First-principles data

r²SCAN predicts that Rh5NiHf2 (Pbam) has a cell volume per atom of 15 Å3/atom.
r2SCAN+rVV10 predicts that C2H8N2O3Pt (P212121) has a cell volume per atom of 9 Å3/atom. As measured, it has a volume of 9.04 Å³/atom (298 K, diffraction).
r²SCAN predicts that ZnCu2Ir (P4/mmm) has an E_form of -0.1 eV per atom.
r2SCAN+rVV10 gives TaRhS4 (Pmn21) a rigidity modulus of 24.4 GPa, a Young's modulus of 62.2 GPa, a Poisson's ratio of 0.28, a ρ of 5.91 g/cc, a bulk modulus of 34.4 GPa and an A_U of 8.5.